crystal; space group; system; measured; method; remark; energy of formation [eV per atom]
LiZrPdGa; F4̄3m, #216; -; -; r2SCAN; -; -0.67
NbPt₄Se₈Te₂; P3m1, #156; -; -; rVV10; -; -0.37
CdGe₂As₂; R3̄m, #166; -; -; LDA; -; 0.03
MgZr₅In₃; P6₃/mcm, #193; -; -; r2SCAN; -; -0.33
Pt₇Li₃; C2/m, #12; -; -; PBEsol; -; -0.38
Ir₃Cu; Pmmm, #47; -; -; PET-OMAD-S (machine-learned potential); -; 0.06
AlCu; I4₁/amd, #141; -; AlCu (C2/m): formation enthalpy = -9.8 kcal/mol (298 K); RPA@r²SCAN; -; -0.11
CsMg₄P₂As; P4/mmm, #123; -; -; PBEsol+D3(BJ); -; -0.65
V₆CoGa; Pm3̄, #200; -; -; r2SCAN; -; -0.18
Pt₂Te₁₃; P2₁/m, #11; -; -; r²SCAN+rVV10; -; -0.07
CoS₂; C2/m, #12; -; CoS2 (cattierite, Pa-3): formation enthalpy = -140.2 kJ/mol (298 K); r2SCAN; -; -0.41
MnIrAl2; I4/mmm; -; -; r2SCAN; -; -0.71
Sc₂HfNiCu₂Al₃; Cm, #8; -; -; r2SCAN; -; -0.55
Sr₂SbBr; R3̄m, #166; -; -; mBEEF; doubtful: it includes the strain energy of another functional's geometry; -1.66
BaTi₄O₉; Pmmn, #59; -; -; HSE06; -; -3.23
Cr₁₁Se₁₈; P2/m, #10; -; -; r2SCAN; -; -0.72
Sr₂Au₅Zn₂; P4/mmm, #123; -; -; r2SCAN; -; -0.53
NbPt₃Si; P4̄m2, #115; -; -; r2SCAN; -; -0.54
SnGeSe4; C2/c; sheet, 1 layer; -; MACE-MPA-0+D3(BJ) (machine-learned potential); -; -0.20
WO3; C2; -; WO3 (P21/c): formation enthalpy = -842.9 kJ/mol; r2SCAN; -; -2.30
Ba₃Ge₄P₆; P2₁/m, #11; -; -; r²SCAN+rVV10; -; -0.71
cubic Laves phase SmRh₂; -; -; formation enthalpy = -196.5 kJ/mol (direct synthesis calorimetry at 1273 K); PBE; -; -0.68
K₂Ag₂GeS₄; Fddd, #70; -; -; r²SCAN+rVV10; -; -0.80
SrSn2Sb2As4; P-3m1; -; -; r2SCAN; -; -0.34